Simulation summary

Within HSE06 hybrid DFT, HgAg2GeTe4 (I-4, no. 82) is found to have a theoretical band gap of 0.5 eV.

Within r²SCAN+rVV10, UY2Rb2Te6 (C2/m, no. 12) is found to have an electron effective mass me* along the a direction of 3.1 mₑ and an electron effective mass along b of 3.8 mₑ.

Within r2SCAN meta-GGA, AuPt2Mg (P4/mmm, no. 123) is found to have a DOS at the Fermi level (SOC included) of 0.59 per eV per atom.

Sn5Cu2La4 (C2/m, no. 12) was studied in r2SCAN meta-GGA, where its real relative permittivity (n² − k²) at 633 nm equals 3.5 and its imaginary dielectric function ε2(633 nm) equals 23.

SrNi2Ge2 (I4/mmm) was studied in r2SCAN meta-GGA, where its electronic DOS at the Fermi energy equals 0.59 per eV per atom.

VK3Se4 (P212121, no. 19) was studied in r²SCAN+rVV10, where its average volume per atom equals 31 Å³ per atom.

Within r2SCAN meta-GGA, WInN3 (R-3m, no. 166) is found to have an average volume per atom of 18 Å³ per atom.

Within r²SCAN with HSE06 band edges, arsenic on the silicon site in 21R-SiC (3a site (0, 0, 0.62), most favorable growth conditions for the defect) is found to have a ΔEf(q = +1) with the Fermi energy at the VBM of 0.12 eV and a ΔEf(q = 0) with the Fermi energy at the VBM of 2.79 eV.

Within r2SCAN meta-GGA, a (001)-oriented surface of RuLa3Si3 (C2/m, no. 12) (La termination above Si and, on the other side, LaSi termination above LaSi) is found to have a surface energy averaged over both terminations of 0.90 J/m2 and a mean tensile surface stress τ (in-plane average) of 1.7 N/m.

shcherbinaite-type V2O5(001) covered by Fe(110) was studied in r²SCAN+rVV10, where its interfacial separation equals 1.25 angstrom.

Within r2SCAN meta-GGA, In9B (P-1) is found to have an enthalpy of formation of 0.0 eV atom⁻¹.

KAgCoCl5 (C2/c) was studied in HSE06 hybrid DFT, where its theoretical Eg^dir equals 1.24 eV.

Within r²SCAN with spin–orbit coupling, p-type carriers in AuAsO4 (C2/c, no. 15) is found to have a maximum power factor per unit relaxation time (PF/τ) at 300 K of 17 ×10¹⁰ W/(m K² s), a maximum power factor per unit relaxation time (PF/τ) at 600 K of 20 ×10¹⁰ W/(m K² s) and a maximum power factor per unit relaxation time (PF/τ) at 900 K of 19 ×10¹⁰ W/(m K² s).

Within DFT (PBEsol), Ca2Sn2SbP (P4mm) is found to have a D(E) averaged from about 0.2 eV below to about 0.2 eV above EF of 0.234 states/eV per atom, an arithmetic mean of the Voigt and Reuss shear moduli of 22.82 GPa, a Hill Young's modulus EH of 58.21 GPa, a second-order elastic constant C11 of 75.91 GPa, a second-order elastic constant C12 of 48.27 GPa and a second-order elastic constant C13 of 17.90 GPa.

AlCo7 (Fm-3m, no. 225) was studied in DFT (PBEsol), where its lowest optical phonon frequency at Γ (imaginary shown as negative) equals 97.87 1/cm.

Within r2SCAN meta-GGA, In2Mg15Sr2 (R-3m, no. 166) is found to have a Sr 4d PDOS at EF (states/eV/Sr atom) of 0.75, an In 5s PDOS at EF (states/eV/In atom) of 0.031 and an In 5p PDOS at EF (states/eV/In atom) of 0.34.

GaCsS2-mC16 was studied in r²SCAN+rVV10 (remark: without LO-TO splitting), where its highest Γ-point phonon frequency equals 393 1/cm.

MnTiSe4 (C2/m) was studied in r²SCAN+rVV10, where its d ln μ/d ln V of the magnetic moment μ equals 0.05 and its modulus of hydrostatic compression equals 27.7 GPa.

HfRu2Ge (Fm-3m, no. 225) was studied in r²SCAN+rVV10, where its total magnetic moment per atom equals 0.0 μB per atom.

MnTe (F-43m) was studied in PET-OMat-S (machine-learned potential), where its highest Γ-point phonon frequency of the simulation cell equals 187.8 1/cm.

Within r2SCAN meta-GGA, RhIrCuW (I-4m2, no. 119) is found to have a lowest optical phonon frequency at Γ (imaginary shown as negative) of 132.9 1/cm.

CsGdMnSe3 (Cmcm) was studied in r²SCAN+rVV10, where its elastic stiffness C11 equals 61.4 GPa, its elastic stiffness C12 equals 15.6 GPa, its elastic stiffness C13 equals 12.2 GPa, its elastic stiffness C22 equals 35.5 GPa, its elastic stiffness C23 equals 11.2 GPa and its elastic stiffness C33 equals 80.1 GPa.

La2C2N4O (C2/c) was studied in DFT (PBEsol), where its average volume per atom equals 13 Å³ per atom. When La2C2N4O (C2/c) is measured, the volume is 13.86 Å³/atom (diffraction).

Within AM05, GaRe5 (Cmmm, no. 65) is found to have an enthalpy of formation of 0.2 eV atom⁻¹.

Within r²SCAN+U, Ta3CrBa4O12 (Im-3m, no. 229) is found to have a number of electrons in occupied 5p states per Ba atom of 5.9, an occupied Ba 5p band centre relative to EF of -14.14 eV, a number of electrons in occupied 3d states per Cr atom of 4.1, an occupied Cr 3d band centre relative to EF of -4.71 eV, a number of electrons in occupied 5d states per Ta atom of 2.6 and an occupied Ta 5d band centre relative to EF of -6.23 eV.

Within r2SCAN meta-GGA, FeAg2GeSe4 (Pmn21, no. 31) is found to have an rms displacement of Ag along the a axis at 298 K of 0.203 angstrom, an rms vibrational amplitude of Ag in the b direction at 298 K of 0.173 angstrom, an rms thermal displacement of Ag atoms parallel to c at 298 K of 0.163 angstrom, an rms displacement of Fe along the a axis at 298 K of 0.120 angstrom, an rms vibrational amplitude of Fe in the b direction at 298 K of 0.136 angstrom and an rms thermal displacement of Fe atoms parallel to c at 298 K of 0.127 angstrom.

VI2Br (Amm2, no. 38) was studied in r²SCAN+U+rVV10, where its total magnetic moment per atom equals 0.0 μB per atom.

Within r2SCAN meta-GGA, ZnLa2Ca (P4/mmm, no. 123) is found to have a mean Bader effective charge QB of Ca of 0.98 e, a mean Bader effective charge QB of La of 0.29 e and a mean Bader effective charge QB of Zn of -1.57 e.

Within r²SCAN+rVV10, LaGeBi (Cmcm, no. 63) is found to have an electronic DOS at the Fermi energy of 0.29 per eV per atom.

RbClF (I4/mmm) was studied in HSE06 hybrid DFT, where its theoretical Eg (direct) equals 4.815 eV.

B20 NiSi (P213) (-1.2% uniaxial strain along [001]) was studied in DFT (PBEsol), where its lowest optical phonon frequency at Γ (imaginary shown as negative) equals 104.3 1/cm.

Within r²SCAN+rVV10, ordered Ga0.5Al0.5Sb (P-4m2, no. 115) is found to have an upper limit of the phonon spectrum of 340 1/cm, a highest LO phonon frequency at Γ of 340 1/cm, a ⟨ωph⟩ of 174 1/cm, a Debye temperature from the first moment of the phonon density of states of 333 K, a width of the widest forbidden frequency range between phonon bands of 70 1/cm and a ZPVE of 32.3 meV atom⁻¹.